[r2SCAN+rVV10] orthorhombic K₃InCl₄ (Cmmm): volume = 30.7 Å³ per atom
[LDA] tetragonal CdZn₄SSe₄ (I4̄m2): volume = 22.2 Å³ per atom
[r2SCAN] Ag2Au2Zn5 (C2/m): volume = 15.9 Å³ per atom
[r2SCAN+rVV10] orthorhombic SrCu₂GeSe₄ (Pmn2₁): volume = 24.3 Å³ per atom
[r2SCAN] tetragonal NiScON (P4/mmm): volume = 10.2 Å³ per atom
[PBEsol] WO3 (Pbcn), at 3 GPa: volume = 12.8 Å³ per atom; vs experiment: WO3 (P21/c) at ambient pressure: volume = 13.22 Å³/atom (diffraction)
[r2SCAN+rVV10] triclinic C₁₉H₁₅OP (P1̄): volume = 9.8 Å³ per atom
[r2SCAN] orthorhombic Ho₂ScOsB₈ (Pmc2₁): volume = 10.6 Å³ per atom
[MS2] cubic CsRbO (F4̄3m): volume = 28.2 Å³ per atom
[LDA] monoclinic InAlS₂ (C2/m): volume = 23.7 Å³ per atom
[PBEsol] cubic NdNi₄In (F4̄3m): volume = 14.2 Å³ per atom
[r2SCAN] rhombohedral BeCd₃Te₄ (R3m): volume = 32.1 Å³ per atom
[r2SCAN+rVV10] InSnF3 (P21/m): volume = 18.3 Å³ per atom
[r2SCAN] cubic La₃SnC (Pm3̄m): volume = 28.5 Å³ per atom
[r2SCAN+rVV10] triclinic C₂₀H₂₂AuF₆N₂O₆Sb (P1̄): volume = 10.3 Å³ per atom
[HSE12s+SOC] Y4NO3 (Pm-3m): volume = 13.7 Å³ per atom